DFT results

With r2SCAN, we obtain for intermetallic Sr2Pd3AgSn4 (P-4m2, no. 115) a calculated band gap with spin-orbit coupling of 0.00 eV. With HSE06, we obtain for Li2ZrSnSe4 (lithium zirconium tin selenide) (P2/m, no. 10) a calculated band gap with spin-orbit coupling of 0.00 eV. With r2SCAN, we obtain for PdPtCuIn (F-43m) a calculated band gap with spin-orbit coupling of 0.00 eV. With r2SCAN, we obtain for Sc2MgSb2 (scandium magnesium antimonide) (P4/mbm, no. 127) a calculated band gap with spin-orbit coupling of 0.00 eV. Calculations on Pd2SbTe3 (P-3m1, no. 164) with HSE06 yield a calculated band gap with spin-orbit coupling of 0.00 eV. With HSE06, we obtain for YScCTe (P6_3mc, no. 186) a calculated band gap with spin-orbit coupling of 0.00 eV. Calculations on HfZrSnN (hafnium zirconium tin nitride) (P-6m2, no. 187) with r2SCAN yield a calculated band gap with spin-orbit coupling of 0.00 eV. Calculations on MgAu11 (Cmmm) with r2SCAN yield a calculated band gap with spin-orbit coupling of 0.00 eV. With r2SCAN, we obtain for intermetallic Sr3Rh2Sn4 (C2/m, no. 12) a calculated band gap with spin-orbit coupling of 0.00 eV. Calculations on TlBi4Cu3W8O32 (P-1, no. 2) with HSE06 yield a calculated band gap with spin-orbit coupling of 1.82 eV, a density of 8.01 g/cm³ and an energy above competing phases of 49 meV/atom. Calculations on K2Os3VO12 (potassium osmium vanadium oxide) (Cm, no. 8) with r2SCAN yield a calculated band gap with spin-orbit coupling of 0.00 eV. With HSE06, we obtain for BiRh2Te2 (bismuth rhodium telluride) (P6_3/mmc, no. 194) a calculated band gap with spin-orbit coupling of 0.00 eV. With HSE06, we obtain for BiGeTe3 (P2_1/m, no. 11) a calculated band gap with spin-orbit coupling of 0.00 eV. Calculations on Y4C2SbS (P-6m2, no. 187) with r2SCAN yield a calculated band gap with spin-orbit coupling of 0.00 eV. With HSE06, we obtain for B8O (P2_1/m, no. 11) a calculated band gap with spin-orbit coupling of 3.40 eV. Calculations on a chemically disordered alloy of AlSb1−xAsx (x = 0.636) (F-43m, no. 216) with HSE06 yield a calculated band gap with spin-orbit coupling of 1.68 eV and a calculated gap bowing of 0.84 eV. Calculations on Sc2BiSb (scandium bismuth antimonide) (R-3m, no. 166) with HSE06 yield a calculated band gap with spin-orbit coupling of 0.00 eV. With r2SCAN, we obtain for intermetallic YbPdIn4 (Cmcm, no. 63) a calculated band gap with spin-orbit coupling of 0.00 eV. Calculations on intermetallic V2WRu (Fm-3m, no. 225) with r2SCAN yield a calculated band gap with spin-orbit coupling of 0.00 eV. Calculations on PbSn11S24 (R-3) with HSE06+D3 yield a calculated band gap with spin-orbit coupling of 1.71 eV, a density of 4.82 g/cm³ and an energy above competing phases of 38 meV/atom. Calculations on intermetallic BaInBi4 (F-43m, no. 216) with r²SCAN+rVV10 yield a calculated band gap with spin-orbit coupling of 0.00 eV. With r2SCAN, we obtain for intermetallic Ti12AuGa3 (Pmmm, no. 47) a calculated band gap with spin-orbit coupling of 0.00 eV. With r2SCAN, we obtain for Zr4Pd3Au (Pm) a calculated band gap with spin-orbit coupling of 0.00 eV. Calculations on CsKBiO3 (C2/c) with HSE06 yield a calculated band gap with spin-orbit coupling of 0.00 eV. Calculations on CaTiSb2 (calcium titanium antimonide) (R-3m, no. 166) with HSE06 yield a calculated band gap with spin-orbit coupling of 0.00 eV. With HSE06, we obtain for BaMgSnSb2 (barium magnesium tin antimonide) (Cmc2_1, no. 36) a calculated band gap with spin-orbit coupling of 0.00 eV. With HSE06, we obtain for a chemically disordered alloy of MgxZn1−xSiN2 (x = 0.125) (Pna2_1, no. 33) a calculated band gap with spin-orbit coupling of 4.91 eV, a calculated least direct gap of 5.33 eV and a calculated gap bowing of 0.28 eV. Calculations on a random alloy of InN0.979As0.021 (P63mc) with HSE06 yield a calculated band gap with spin-orbit coupling of 0.54 eV, a calculated gap bowing of 6.01 eV and a bowing with spin-orbit coupling of 6.67 eV. With r2SCAN, we obtain for intermetallic Ti4TaMn5 (P4/mmm, no. 123) a calculated band gap with spin-orbit coupling of 0.00 eV. Calculations on a random alloy of Zn0.375Mg0.625TiO3 (R-3) with HSE06 yield a calculated band gap with spin-orbit coupling of 4.95 eV, a calculated least direct gap of 5.03 eV and a calculated gap bowing of 0.77 eV. With HSE06, we obtain for La6SnSe3S2 (C2/m, no. 12) a calculated band gap with spin-orbit coupling of 0.00 eV. Calculations on a chemically disordered alloy of CuGa(S1−xSex)2 (x = 0.25) (I-42d, no. 122) with HSE06 yield a calculated band gap with spin-orbit coupling of 1.92 eV and a calculated gap bowing of 0.12 eV. In the lab, undoped CuGaS1.5Se0.5 (alloy, I-42d) shows a band gap of 2.29 eV (experimental value quoted from Samanta).